DFT results

1. CoMnSe$_{4}$ (P2/m): r2SCAN+rVV10 electrons per atom (filled shells, Co 3d) 7.7, band centre from the Fermi level (filled shells, Co 3d) -1.72 eV, electrons per atom (filled shells, Mn 3d) 5.4, band centre from the Fermi level (filled shells, Mn 3d) -3.31 eV, electrons per atom (filled shells, Se 4p) 4.4, band centre from the Fermi level (filled shells, Se 4p) -3.25 eV
2. GaAl$_{3}$N$_{4}$ (Cm), N vacancy hopping, ion charge: -3, path: the easiest: HSE06 on a learned potential's paths migration barrier 3.02 eV
3. OsAl2 (I4/mmm): DFT-r2SCAN density 9.79 g/cm³, energy above competing phases -87 meV/atom, cohesive energy 5.73 eV/atom
4. ZnGeN2 (P3m1): DFT-r2SCAN volume 12 Å³/atom; vs measured: ZnGeN2 (Pna21): volume = 11.40 Å³/atom (diffraction)
5. PdPtTeO$_{6}$ (P$\bar{3}$1c), T = 300 K: DFT-r2SCAN cubic forces at classical thermal displacements percent of harmonic 13, four phonon percent of heat carrying phonons scattering 3, tunnelling percent of conductivity 1
6. Na$_{4}$ScSbO$_{6}$ (C2): DFT-r2SCAN bulk modulus 92 GPa
7. Ba2SrNpO6 (P21/c): r2SCAN+U energy above hull 0.0 meV/atom, density 6.70 g/cm³
8. Cr$_{2}$Ni$_{2}$AgAu$_{3}$ (Fmmm), at the lattice parameters of Cr$_{2}$Pd$_{2}$AgAu$_{3}$: DFT-r2SCAN net moment 1.1 μB/atom
9. Al$_{6}$PAs$_{5}$ (P$\bar{4}$m2), P = 1 GPa: PET-OMat-S (machine-learned potential) mean lattice thermal conductivity at 300 K 46.64 W/(m K), lattice thermal conductivity across the c axis at 300 K 51.60 W/(m K), lattice thermal conductivity along the c axis at 300 K 36.70 W/(m K), mean lattice thermal conductivity at 300 K with a single isotope of each element 46.64 W/(m K)
10. hexagonal NiAs(10$\bar{1}$0) on top of triclinic HfZrO$_{4}$(001) [baddeleyite (001)]: r2SCAN+rVV10 (remark: this method failed a lab check: work of separation) work of separation 0.59 J/m²
11. Mn$_{7}$Fe$_{5}$Ge$_{6}$(111) surface (Amm2): DFT-r2SCAN surface energy 1.4 J/m2
12. Mn8Co10NiPd (I4/mmm), at 2.5 GPa: DFT-PBEsol lattice constant a 3.937 Å, lattice constant c 28.45 Å, density 8.991 g/cm³, mean distance to the nearest neighbour 2.405 Å, shortest distance from Co to its first shell of neighbours 2.357 Å, longest distance from Co to its first shell of neighbours 2.807 Å
13. Zn$_{2}$(BO$_{3}$)(OH) (P2$_{1}$), (001) facet, terminated by H over O, from the bulk band edges: DFT-HSE06 surface electron affinity 3.0 eV
14. Ca2NiSi (R3m), (0001) surface, no spin: DFT-r2SCAN surface energy 0.4 J/m2
15. Sr5Pb3F (Fmmm), As substituting for Pb (9-fold site), 1 in 12: optB88-vdW density of states within about 0.4 eV of the Fermi level 0.530 states/eV per atom
16. Y2Si (Cmcm): DFT-r2SCAN calculated band gap 0.0 eV
17. a-Al-Hf-Ti-La-O (cation ratio Al:Hf:Ti:La = 60:18:14:8): r2SCAN with HSE06's shift (remark: a learned potential made the glass) calculated Tauc gap 4.386 eV, refractive index at 633 nm 1.902
18. BaAl$_{2}$P$_{2}$ (P2$_{1}$/c): DFT-r2SCAN rms displacement along one axis at 298 K (Ba) 0.107 Å, rms displacement along one axis at 298 K (Al) 0.093 Å, rms displacement along one axis at 298 K (P) 0.093 Å
19. Cd2STe (P-4m2): DFT-PBEsol volume 29 Å³/atom
20. PbB$_{2}$S$_{4}$ (P2$_{1}$/c): DFT-r2SCAN energy above hull 0.0 meV/atom, cohesive energy 4.43 eV/atom, density 4.44 g/cm³, formation energy with spin-orbit coupling -0.532 eV/atom
21. Sr$_{4}$Cu$_{4}$AsPBi$_{2}$ (P$\bar{6}$m2): PET-MAD-S 1.6 (machine-learned potential) volume 25 Å³/atom
22. La$_{2}$Cu$_{4}$ZnAl$_{3}$ (P$\bar{4}$m2): DFT-r2SCAN energy of formation -0.4 eV/atom
23. K3Ag2CeCl9 (P-3m1): r2SCAN+rVV10 shifted to the HSE06 gap refractive index at 589 nm (across c) 1.24, refractive index at 589 nm (along c) 1.12
24. ScGa$_{7}$N$_{8}$ (Cm), H at an interstitial site, under the most favorable growth conditions for the defect: r2SCAN with HSE06 band edges formation energy with Fermi level at valence band top (charge +1) -0.73 eV, formation energy with Fermi level at valence band top (charge -1) 5.19 eV